When ordered Mg0.5Zn0.5O (space group #166) (+1.5% (0001) biaxial strain) is calculated with PBE+D3(BJ), the theoretical smallest direct gap is 2.838 eV. Measurements on Mg0.5Zn0.5O (alloy, P63mc) find a band gap of 4.5 eV (film). We ran GGA-PBEsol on α-magnesium antimonide (under 3 GPa pressure) (remark: without LO-TO splitting) and found that its highest zone-center phonon is 261 cm-1. We ran r²SCAN+D4 on 1T-HfTe2 (space group P-3m1) and found that its volume is 31 Å³/atom. When ScCoAl4Si (space group P4/mmm) is calculated with r²SCAN, the resistivity at 300 K is 12 μΩ cm.